Computed values

With DFT (PBE), we obtain for HfZrO4 (P21/m) a volume of 11 Å3/atom.

With PET-OMAD-S (machine-learned potential), we obtain for fcc calcium a volume of 41 Å3/atom. Experiment gives Ca (Fm-3m) a volume of 43.63 Å³/atom (299 K, diffraction).

Calculations on LaYSn₆ (Fm3̄m) with r2SCAN meta-GGA yield a volume of 27 Å3/atom.

Calculations on MgCdSe₂ (P3m1) with DFT (PBEsol) yield a volume of 27 Å3/atom.

Calculations on WTiO4 (Cmmm) (+1% uniaxial strain along [001]) with DFT (PBEsol) yield a volume of 11 Å3/atom.

Calculations on CuAlF₅ (Pmma) with r2SCAN meta-GGA yield a volume of 11 Å3/atom.

Calculations on Mg2Si (Fm-3m) (-1.5% uniaxial strain along [001]) with WC yield a volume of 21 Å3/atom. In the lab, unstrained Mg2Si (Fm-3m) shows a volume of 21.34 Å³/atom (diffraction).

Calculations on CaAuSi (P6₃/mmc) with r2SCAN meta-GGA yield a volume of 22 Å3/atom.

With r2SCAN+rVV10, we obtain for MgS (P63/mmc) a volume of 21 Å3/atom. Experiment gives MgS (Fm-3m) a volume of 17.61 Å³/atom (diffraction).

Calculations on CsCl-type rubidium iodide (Pm3̄m) with DFT-LDA yield a volume of 39 Å3/atom. Experimentally, RbI (Fm-3m) has a volume of 49.21 Å³/atom (diffraction).

Calculations on LiInI₄ (lithium tetraiodoindate) (R3̄m) with PBE+D3(BJ) yield a volume of 32 Å3/atom. Measurements on LiInI4 (P21/c) find a volume of 40.04 Å³/atom (diffraction).

With PET-OMat-S (machine-learned potential), we obtain for AgSn3 (P-6m2) a volume of 25 Å3/atom.

With r2SCAN+rVV10, we obtain for CsTlSe₂ (I4/mcm) a volume of 33 Å3/atom.

Calculations on HfZrTi2N4 (I-4m2) with r2SCAN meta-GGA yield a volume of 11 Å3/atom.

Calculations on Heusler LiPd2Ge (Fm-3m) with DFT (PBEsol) yield a volume of 13 Å3/atom.

With DFT (PBE), we obtain for antifluorite sodium sulphide a volume of 24 Å3/atom. Measurements on it find a volume of 23.39 Å³/atom (diffraction).

Calculations on LaAuAl₃ (I4mm) (pressurized to 6 GPa) with MACE-MPA-0 (machine-learned potential) yield a volume of 20 Å3/atom.

Calculations on SmPt₂B (P6₂22) with DFT (PBE) yield a volume of 17 Å3/atom.

With r2SCAN meta-GGA, we obtain for CaCN2 (R-3m) (-0.8% biaxial strain in the (0001) plane) a volume of 14 Å3/atom. When unstrained CaCN2 (R-3m) is measured, the volume is 14.54 Å³/atom (diffraction).

With r2SCAN meta-GGA, we obtain for Ag₃AuS₂ (I4₁32) a volume of 19 Å3/atom. Measurements on Ag3AuS2 (P4132) find a volume of 19.13 Å³/atom (diffraction).

Calculations on Hf6FeIn2 (P-62m) with r2SCAN meta-GGA yield a volume of 21 Å3/atom.

Calculations on Mn₄SiTe₂ (I4/mmm) with r2SCAN+rVV10 yield a volume of 23 Å3/atom.

With DFT (PBE), we obtain for Y₂(CN₂)₃ (yttrium carbodiimide) (C2/m) a volume of 17 Å3/atom.

Calculations on SbOF (C2221) with DFT (PBE) yield a volume of 18 Å3/atom. Experimentally, SbOF (Pnma) has a volume of 16.62 Å³/atom (diffraction).